DFT results

- HgZn2S3 in P61: r²SCAN+rVV10 formation enthalpy -0.70 eV atom⁻¹
- TiSiC2 in R3m: PBE formation enthalpy -0.13 eV atom⁻¹
- orthorhombic lutetium nickelate: r2SCAN formation enthalpy -2.50 eV atom⁻¹
- NaLiMg2H6 in R3: PBEsol formation enthalpy -0.25 eV atom⁻¹
- Lu2Ni2I in P6_3/mmc: r²SCAN+rVV10 formation enthalpy -0.67 eV atom⁻¹
- Ag2TeS3 in Cc: r2SCAN formation enthalpy -0.09 eV atom⁻¹
- Li2ErYTe4 in R-3m: rev-vdW-DF2 formation enthalpy -1.32 eV atom⁻¹
- NbMoS4 in Pm: rev-vdW-DF2 formation enthalpy -1.04 eV atom⁻¹
- CaGa2As2 in R-3m: PBE formation enthalpy -0.64 eV atom⁻¹
- Al3BO6 in P-1: r2SCAN formation enthalpy -3.02 eV atom⁻¹
- La2Al in P6_3/mmc: r2SCAN formation enthalpy -0.28 eV atom⁻¹
- SnTaSe4 in P-3m1: MACE-MPA-0 (machine-learned potential) (remark: doubtful: it includes the strain energy of another functional's geometry) formation enthalpy -0.40 eV atom⁻¹
- Li3MnH5 in Cm: r2SCAN formation enthalpy -0.28 eV atom⁻¹
- PCl2F in Pnma: r²SCAN+D4 formation enthalpy -1.38 eV atom⁻¹
- CsNbS3 in Cmc2_1: r²SCAN+rVV10 formation enthalpy -1.33 eV atom⁻¹
- CsSbO3 in R-3: HSE06+D3 formation enthalpy -1.64 eV atom⁻¹
- HfTi2Ru3 in P4/mmm: r2SCAN formation enthalpy -0.82 eV atom⁻¹
- ErGa3 in Pm-3m: PBE formation enthalpy -0.51 eV atom⁻¹ [experimental value: formation enthalpy = -206.4 kJ/mol (high-temperature direct synthesis calorimetry)]
- Ba2Bi in I4/mmm: PBE formation enthalpy -0.80 eV atom⁻¹
- Li3Au in Fm-3m: PBEsol formation enthalpy -0.37 eV atom⁻¹
- RaOs2O6 in Amm2: r2SCAN formation enthalpy -1.60 eV atom⁻¹
- UO2Cl2 in Imma: r²SCAN+U formation enthalpy -2.48 eV atom⁻¹ [experimental value: UO2Cl2 (Pnma): formation enthalpy = -302.9 kcal/mol, or -2.627 eV/atom (298 K)]
- YScS2 in R-3m: r2SCAN formation enthalpy -2.18 eV atom⁻¹
- CrO2·H2O in P1: r2SCAN formation enthalpy -1.55 eV atom⁻¹